Computed values

gamma-TiAl (P4/mmm) by DFT-PBEsol -> calculated band gap 0.00 eV [measured: TiAl (phase not stated): band gap 0 eV (metallic, no gap)]
Ru2CuNi (P3m1, No. 156), constrained to the Ru2IrNi lattice by DFT-PBEsol -> calculated band gap 0.00 eV
TcClF3 (P-4c2) by DFT-r2SCAN -> calculated band gap 1.82 eV
RbPtAuS2 (C2/m, No. 12) by DFT-HSE06 -> calculated band gap 2.59 eV
GaAl2N3 (P3m1, No. 156) by DFT-HSE06 -> calculated band gap 4.29 eV [measured: GaAl2N3 (alloy, P63mc): band gap 4.87 eV (film, optical transmittance and reflectance)]
CsCu3Te2 (C2/m, No. 12) by DFT-HSE06 -> calculated band gap 1.06 eV
rock salt barium monosulfide by HSE03 -> calculated band gap 2.88 eV [measured: optical gap 3.88 eV (at an unstated temperature)]
carobbiite (potassium fluoride), biaxially strained by -1% in the (001) plane by DFT-PBEsol -> calculated band gap 6.20 eV [measured: unstrained KF (Fm-3m): band gap 10.9 eV]